Computed values

Measurements on CrB2 (P6/mmm) find a band gap of 0 eV (a metal, no gap). According to r2SCAN, AlB2-type CrB2 (space group P6/mmm) has a theoretical band gap of 0.00 eV.
At the the learned potential PET-MAD, at its own relaxed structure and not DFT's level, SrLa2O4 (space group Pbam) shows a volume in a learned potential, at its own relaxed structure of 16.93 Å³ per atom, a formation energy in a learned potential, at its own relaxed structures of -3.439 eV per atom and an energy above rivals in a learned potential, at its own relaxed structures of 52 meV per atom.
At the an optimally tuned hybrid (PBE-based) level, LiBe2P2N5 (space group Cmc21) shows a theoretical excess of the least direct gap over the band gap, by the optimally tuned hybrid of 0.11 eV, a tuned share of exact exchange at short range of 27.9 % and a spread of the Wannier function that it's tuned on of 1.20 Å².
According to r2SCAN, Rb2Y2W3O13 (space group C2/c) has a static dielectric constant of 6.7.
According to PBEsol, Zn3F7 (space group Pmmm) has a density of 4.07 g/cm³ and a states at Fermi level of 0.33 per eV per atom.
At the r2SCAN level, La2BrCl2 (space group C2/m) shows a density of 4.18 g/cm³, an energy above competing phases of 26 meV/atom and a cohesive energy of 4.44 eV/atom.
At the PBEsol level, the (0001) surface plane of hexagonal La2O3 (space group P-3m1) (6.0 Å film) shows a surface ionization energy of 5.63 eV.
According to derived from perturbation theory for the dielectric response (r²SCAN), LiPb2InS4 (space group C2/m) has a largest principal refractive index of 3.13 and a mean Born charge of In of 4.37 e.